According to PET-OMAD-S+D3(BJ) (machine-learned potential), BAl2AsSb2 (space group I-4m2) has a Voigt–Reuss–Hill shear modulus of 35.75 GPa, a Young's modulus E in the Hill approximation of 92.01 GPa, a C11 of 118.9 GPa, a C12 of 33.46 GPa, a C13 of 57.02 GPa and a C33 of 117.3 GPa.

According to PET-OMAD-S (machine-learned potential), AsGa$_{3}$N$_{2}$ (space group I$\bar{4}$m2) has a Voigt–Reuss–Hill shear modulus of 51.73 GPa, a Young's modulus E in the Hill approximation of 136.1 GPa, a C11 of 168.8 GPa, a C12 of 103.8 GPa, a C13 of 97.22 GPa and a C33 of 173.9 GPa.

According to GFN1-xTB (tight binding), AsGa$_{2}$P (space group R$\bar{3}$m) (on the lattice of Al2PAs) has a Voigt–Reuss–Hill shear modulus of 41.58 GPa, a Young's modulus E in the Hill approximation of 112.2 GPa, a C11 of 177.8 GPa, a C12 of 90.62 GPa, a C13 of 104.3 GPa and a C33 of 159.2 GPa.

According to PET-OMAD-S (machine-learned potential), AlB2-type B$_{2}$Sc (at 15 GPa) has a Voigt–Reuss–Hill shear modulus of 218.4 GPa, a Young's modulus E in the Hill approximation of 499.8 GPa, a C11 of 567.9 GPa, a C12 of 81.41 GPa, a C13 of 101.7 GPa and a C33 of 417.9 GPa. Experiment gives B2Sc (P6/mmm) at ambient pressure a Young's modulus of 480 GPa (experiment quoted from Levchenko et al.).

At the DFT (PBEsol) level, chalcopyrite CuInTe$_{2}$ shows a Voigt–Reuss–Hill shear modulus of 20.72 GPa, a Young's modulus E in the Hill approximation of 54.80 GPa, a C11 of 69.20 GPa, a C12 of 43.60 GPa, a C13 of 42.47 GPa and a C33 of 67.55 GPa. As measured, it has a Young's modulus of 64 GPa (chalcopyrite, ultrasound).

According to PET-OMAD-S (machine-learned potential), rock-salt IRb (at 1 GPa) has a Voigt–Reuss–Hill shear modulus of 5.61 GPa, a Young's modulus E in the Hill approximation of 15.05 GPa, a C11 of 38.94 GPa, a C12 of 4.21 GPa, a C44 of 1.99 GPa and a VRH Poisson's ratio of 0.341. Experimentally, IRb (NaCl structure, Fm-3m) at ambient pressure has a Young's modulus of 13.04 GPa (polycrystal, 298 K, Voigt-Reuss-Hill average of single-crystal constants, from single-crystal elastic constants). Experimentally, IRb (cubic, Fm-3m) at ambient pressure has a C11 of 25.57 GPa (single crystal, 300 K) and a C12 of 3.82 GPa (single crystal, 300 K). Experimentally, IRb (rock salt, Fm-3m) at ambient pressure has a shear modulus of 4.99 GPa (295 K, Hill average of measured single-crystal constants, ultrasonic pulse) and a Poisson's ratio of 0.303 (298 K, Hill average of measured single-crystal constants, ultrasonic pulse). Experimentally, IRb (rock-salt, Fm-3m) at ambient pressure has a C44 of 2.9 GPa (single crystal, 300 K).

According to DFT (PBEsol), NaTaN2 (space group R-3m) has a Voigt–Reuss–Hill shear modulus of 102.0 GPa, a Young's modulus E in the Hill approximation of 247.5 GPa, a C11 of 432.2 GPa, a C12 of 83.41 GPa and a C13 of 38.80 GPa.

At the DFT (PBEsol) level, InN shows a Voigt–Reuss–Hill shear modulus of 54.16 GPa, a Young's modulus E in the Hill approximation of 143.4 GPa, a C11 of 215.6 GPa, a C12 of 107.7 GPa, a C13 of 88.97 GPa and a C33 of 223.0 GPa. When it is measured, the C12 is 104 GPa (wurtzite, 300 K). When InN (P63mc) is measured, the C11 is 225 GPa (film, grazing-incidence inelastic x-ray scattering), the C13 is 108 GPa (film, grazing-incidence inelastic x-ray scattering) and the C33 is 265 GPa (film, grazing-incidence inelastic x-ray scattering).

According to WC, zinc-blende SiSn has a Voigt–Reuss–Hill shear modulus of 37.16 GPa, a Young's modulus E in the Hill approximation of 92.13 GPa, a mixing energy relative to Si and Sn in the Fd$\bar{3}$m structure of 143.3 meV atom⁻¹, a VRH Poisson's ratio of 0.240, a polycrystalline longitudinal sound velocity of 4.935 km s⁻¹ and an aggregate shear-wave velocity V$_{S}$ of 2.888 km s⁻¹.

At the DFT (PBEsol) level, antifluorite Na$_{2}$Se (space group Fm$\bar{3}$m) (+2% biaxial strain in the (001) plane) shows a Voigt–Reuss–Hill shear modulus of 14.68 GPa, a Young's modulus E in the Hill approximation of 36.13 GPa, a strain energy of 3.206 meV atom⁻¹, an avg. in-plane stress (+ = tension) of 0.978 GPa and a VRH Poisson's ratio of 0.230.

According to r2SCAN+D3(BJ), wurtzite CdTe has a Voigt–Reuss–Hill shear modulus of 13.39 GPa, a Young's modulus E in the Hill approximation of 36.33 GPa, a C11 of 60.88 GPa, a C12 of 35.49 GPa and a C13 of 28.72 GPa. Measurements on CdTe (F-43m) find a shear modulus of 14.2 GPa. Measurements on CdTe (cubic, F-43m) find a Young's modulus of 36.52 GPa.